Simulation summary

compound  symmetry  system  theory  remark  result  experiment
calcium osmium nitride (Ca₂OsN₄)  P2₁  -  r²SCAN  -  energy above hull 0.0 meV/atom; cohesive energy 5.11 eV/atom; density 4.91 g/cm³; formation energy with spin-orbit coupling -0.617 eV/atom  -
potassium lithium beryllium sulfide (KLiBeS₂)  I4̄m2  -  r²SCAN  -  electron density of states mass 0.48 m_e; effective density of conduction states at 300 K 8.2e+18 per cm³; distance to the next conduction band 1.20 eV; hole mass 1.4 m_e; hole density of states mass 6.5 m_e; effective density of valence states at 300 K 4.1e+20 per cm³  -
ZrSe₂.₂₅S₀.₇₅  P2₁/m  configurationally random alloy  HSE06  -  gaps to the conduction edge at other points (zone-boundary point k = (0.5, 0, −0.5)) 1.36 eV; gaps to the conduction edge at other points (zone-boundary point k = (0, 0, 0.5)) 1.44 eV  -
InP/In₀.₈₇₅Ga₀.₁₂₅As₀.₅P₀.₅, (001) orientation, at the in-plane lattice constant of InP  -  -  HSE06 + SOC  -  electron barrier from the first layer into the second -0.228 eV; hole barrier from the first layer into the second -0.284 eV; calculated first layer's gap 1.384 eV; calculated second layer's gap 0.872 eV  -
manganese silicide (Mn₃Si)  I4/mmm  -  r²SCAN  -  density 6.66 g/cm³; cohesive energy 3.87 eV/atom; states at Fermi level 0.403 per eV per atom  Mn3Si (low temperature form, Fm-3m): density 6.71 g/cm³ (pycnometry)
silver zinc aluminum selenide (AgZn₂AlSe₄)  I4̄2m  Li_Zn center  r²SCAN with HSE06 band edges  further charges may be stable  transition level above valence band (0/-1) 0.49 eV; transition level below conduction band (0/-1) 1.72 eV  -
HfIr7  Fm-3m  -  r²SCAN  -  density of states within about 0.2 eV of the Fermi level 0.694 states/eV per atom; shear modulus (Hill average) 198.2 GPa; Young's modulus (Hill average) 497.6 GPa; elastic constant C11 541.4 GPa; elastic constant C12 237.7 GPa; elastic constant C44 236.9 GPa  -
yttrium platinum silicide (Y₂Pt₃Si₂)  Pbam  -  r²SCAN  -  formation energy -1.30 eV/atom  -
Ba₂TcSi₇O₁₈  P312  -  r²SCANh  the magnetic order is undecided  magnetic moment 0.11 μB/atom  -
Ba2SrWO6  R-3  N on O's site, in the growth that favours it most  r²SCAN with HSE06 band edges  -  formation energy with Fermi level at valence band top (charge +3) -2.78 eV; formation energy with Fermi level at valence band top (charge +2) -1.96 eV; formation energy with Fermi level at valence band top (charge +1) -0.14 eV; formation energy with Fermi level at valence band top (charge 0) 2.13 eV; formation energy with Fermi level at valence band top (charge -1) 4.00 eV  -
olivine FePO₄  Pnma  -  r²SCAN+U  -  calculated least direct gap 2.34 eV  -
ordered Cd₀.₅Zn₀.₅Te  I4̄2d  carriers: electrons  PBEsol, with the gap widened to HSE06's  -  electronic permittivity with the gap widened to HSE06's 7.4; static permittivity with the gap widened to HSE06's 10.5  -
C₁₄H₁₄BrFO  P1  -  r²SCAN+rVV10  -  elastic constant (C45) -0.5 GPa; elastic constant (C46) -0.5 GPa; elastic constant (C56) -0.4 GPa  -
K2GeSe3  P-1  -  HSE06  -  electronic permittivity 4.06; refractive index 2.01; birefringence 0.143; reflectance below the gap 0.113; electronic polarisability 22.2 Å³ per formula unit  -
NaIn₃P₂Te₂  P4̄m2  -  r²SCAN  -  formation energy -0.53 eV/atom  -
Cu2WO4  I-42d  -  r²SCAN+U+rVV10  -  calculated least direct gap 0.98 eV  Cu2WO4 (P1): band gap 1.97 eV (powder, diffuse reflectance)
barium thulium oxide (Ba₃Tm₄O₉)  R32  -  r²SCAN  -  strongest infrared line 254 cm-1; strongest infrared line's intensity 3318 km/mol; total infrared intensity 12234 km/mol; highest polar longitudinal frequency 693 cm-1  -
fluorite CaF₂  -  Hᵢ–V_Ca center  r²SCAN  v_Ca–H_i(-3) may not be converged  metastable transition level above valence band (-2/-3) 5.60 eV  -
lutetium cobalt germanide (LuCo₂Ge₂)  I4/mmm  V_Lu[0] center, under lutetium-rich conditions  r²SCAN  -  unrelaxed formation energy 3.92 eV; change of net moment 0.0 μB  -
ordered Ba₀.₅Sr₀.₅Mg  Fm3̄m  -  r²SCAN  -  elastic constant (C11) 26.4 GPa; elastic constant (C12) 14.7 GPa; elastic constant (C44) 18.3 GPa  -
CaMg₃SiN₄  I4₁/a  V_N[0] center, 16f site at (0.09, 0.42, 0.18), N-rich conditions  r²SCAN  -  unrelaxed formation energy 4.82 eV; change of net moment 1 μB  -
CdHg3Se4  R3m  at 0.5 GPa  Stillinger-Weber (force field)  -  lowest optical phonon at the zone centre (negative if imaginary) 33.49 cm⁻¹  -
silver zinc gallium telluride (AgZnGaTe₃)  Cm  V_Ga center  HSE06  further charges may be stable  transition level above valence band (-2/-3) 0.77 eV; transition level below conduction band (-2/-3) 0.21 eV  -
Ni3(AsO4)2  Cmce  -  r²SCAN+U  -  gap slope with pressure 22.2 meV/GPa; calculated gap slope with log volume -3.35 eV; calculated least direct gap slope with log volume -2.84 eV; log moment slope with log volume 0.01; hydrostatic bulk modulus 151 GPa  -
Zr4Bi2AsP  P-3m1  -  r²SCAN  -  states at the Fermi level 0.28 per eV per atom  -
SrScAsO  Pmc2₁  -  r²SCAN shifted to the HSE06 gap  -  refractive index at 589 nm (along a) 3.01; refractive index at 589 nm (along b) 2.59; refractive index at 589 nm (along c) 2.62  -
hafnium niobium tungsten carbide (HfNbW₂C₄)  Pmm2  -  HSE06  -  density of states within about 0.2 eV of the Fermi level 0.322 states/eV per atom  -
nickel germanide (Ni₃Ge₂)  Cmcm  -  r²SCAN  -  unscreened plasma energy of free electrons 5.38 eV; least unscreened plasma energy over polarisations 4.36 eV; lowest plasmon 18.86 eV; plasmonic quality −ε1/ε2 at 633 nm 0.03; sunlight absorbed by an opaque piece 41 %; daylight through a 10 nm film 24 %  -
sodium magnesium hydride (Na₂Mg₃H₈)  C2/m  -  r²SCAN + SOC  -  valence spin splitting 0.00 meV; valence spin splitting coefficient α 0.00 eV Å; conduction spin splitting 0.00 meV; conduction spin splitting coefficient α 0.00 eV Å  -
Hf2Pd  I4/mmm  -  r²SCAN  -  states at Fermi level with spin-orbit coupling 0.57 per eV per atom  -
inverse Heusler Fe₂CoAl(110)  -  d_slab = 9.9 Å  HISS  doubtful: the cells may be in different spin or electronic states, so their differences needn't come from the stated change  magnetic moment 1.80 μB/atom  -
W-Cu-Pd compound W₂CuPd₃  Pmm2  in the W₂PtPd₃ lattice  PET-MAD-S 1.6 (machine-learned potential)  -  lowest optical phonon at the zone centre (negative if imaginary) 58.56 cm⁻¹  -